Computed values

Crystal	Method	e-ph coupling constant	Electron mean free path (EMFP) at 300 K [nm]	experiment
rock salt tantalum(IV) carbide	GGA-PBEsol	0.760	4.750	electron–phonon coupling constant = 0.65 (rock salt, powder, by McMillan's formula, specific heat and Tc with McMillan formula)